Calculated properties

According to DFT-r2SCAN, Cr4GaC2As (P-6m2) has a Drude plasma energy ħΩ_p of 2.57 eV, a r.m.s. Fermi speed of 2.88 ×10⁵ m/s, a ρλ of 23.7 ×10⁻¹⁶ Ω m², an ωp,min of 2.13 eV, a largest principal plasma frequency of 2.76 eV and a resistivity scaling figure of merit ρλ for the best axis of 20.0 ×10⁻¹⁶ Ω m².
According to r2SCAN+rVV10, Ba2Pt3AgSb4 (P-4m2) has a Ba 5d PDOS at EF (states/eV/Ba atom) of 0.35, a Pt 5d PDOS at EF (states/eV/Pt atom) of 0.38, an Ag 4d PDOS at EF (states/eV/Ag atom) of 0.082, a Sb 5s PDOS at EF (states/eV/Sb atom) of 0.062 and a Sb 5p PDOS at EF (states/eV/Sb atom) of 0.51.
According to PBEsol+DMFT, Ru2IrAg (Pmmm) has a largest long-lived d-shell local moment in the paramagnetic state of 0.207 μ_B, a highest instantaneous on-site magnetic moment of the d electrons of 1.597 μ_B and a m*/m_band of 1.215.
According to PBE0, elemental fluorine (Fmmm) has a computed VBM–CBM gap of 6.60 eV.
When CdSnO3 (Pnma) is measured, the band gap is 3.0 eV (powder). According to DD-r2SCANH, cadmium metastannate (R3c) has a computed VBM–CBM gap of 3.41 eV.
According to DFT-r2SCAN, Ba3Sr2Si2N6 (C2/c) (remark: without LO-TO splitting) has an ω_max(Γ) of 812 1/cm.
According to r2SCAN+U, CaFePuO6 (P-31c) has an E_above_hull of 104 meV atom⁻¹ and a density of 5.97 g/cm^3.
At the r2SCAN+U level, LuMoO4 (C2/c) shows a shear modulus μ of 80 GPa and a modulus of elasticity of 208 GPa.
At the DFT-r2SCAN level, Fe5RhGa6 (Cmmm) shows a max. atomic moment of 2.77 μ_B, a saturation magnetisation μ_0M_s of 0.12 T, a modulus of the electron spin polarization P(EF) of 6 % and an energy gain of the FM state over the most stable alternative spin configuration of -120 meV per magnetic atom.
At the DFT-r2SCAN level, CuPt-ordered In0.5Ga0.5P (R3m) shows a Bader volume averaged over In sites of 20.6 Å³, a Bader volume averaged over Ga sites of 15.8 Å³ and a Bader volume averaged over P sites of 27.8 Å³.
According to DFT-r2SCAN, Er2S3 (Pnma) (at 300 K) has a frequency ω at which the normalized cumulative κL of 100 nm grains reaches 50% of 65 1/cm and a frequency ω at which the normalized cumulative κL of 100 nm grains reaches 90% of 130 1/cm.
At the r2SCAN+U level, YVF5 (C2/c) shows a magnetization M of 0.00 μ_B/atom.
According to r2SCAN with HSE06 band edges, carbon at the arsenic position in MgSiAsP (Cc) (remark: further charges may be stable) has a number of unpaired electrons (q = 0) of 1 and a number of unpaired electrons (q = -1) of 0.00.
At the r2SCAN with HSE06 band edges level, ruthenium at the titanium position in rhombohedral barium metatitanate (remark: further charges may be stable) shows a 0–0 transition energy for hole capture starting from charge state 0 of 2.19 eV, a Franck-Condon shift dFC for capture of a hole by a center of charge 0 of 0.84 eV, an avg. phonon energy (h⁺ capture at q = 0) of 70 meV, a lower bound on the Huang–Rhys factor S for hole capture in charge state 0 of 11.9, a classical barrier ΔEb for non-radiative hole capture in the 0 charge state of 0.54 eV and an emission peak energy for radiative hole capture in charge state 0 of 1.35 eV.
According to DFT-r2SCAN, tri-alpha-PbO2-type zinc tantalate has a cohesive energy including spin-orbit coupling of 6.52 eV/atom.
According to r2SCAN+rVV10, Tl3PaSe4 (Cmmm) has an E_above_hull of 0.0 meV atom⁻¹, an atomisation energy per atom of 4.03 eV/atom, a density of 7.81 g/cm^3 and a formation energy E_f calculated with spin–orbit coupling (SOC) of -0.892 eV/atom.